ordered CdTe0.5Se0.5 in P3m1; r²SCAN; non-SOC r2SCAN band gap 0.69 eV
Cs3Ca2CdBr9 in P-3m1; r²SCAN; non-SOC r2SCAN band gap 3.99 eV
C10H10CdCl2N2 in P21/c; r²SCAN; non-SOC r2SCAN band gap 3.70 eV
C7H6N2O3 in P21/c; r²SCAN; non-SOC r2SCAN band gap 2.08 eV
Zn3NF3 in Pm-3m; r²SCAN; non-SOC r2SCAN band gap 1.81 eV
C10H9NO2Se in P-1; r²SCAN; non-SOC r2SCAN band gap 2.56 eV
Na4SnO4 (sodium orthostannate) in Cmcm; r²SCAN; non-SOC r2SCAN band gap 2.66 eV
TlSr2ScO5 in Ima2; r²SCAN; non-SOC r2SCAN band gap 1.38 eV
SrHgTc2O8 in P-3m1; r²SCAN; non-SOC r2SCAN band gap 1.93 eV
C15H17N5S2 in P-1; r²SCAN; non-SOC r2SCAN band gap 2.19 eV
CaMgSi in Pnma; r²SCAN; non-SOC r2SCAN band gap 0.16 eV; vs experiment: band gap = 0.26 eV (photoemission)
LiNbBr6 in R-3; r²SCAN; non-SOC r2SCAN band gap 1.50 eV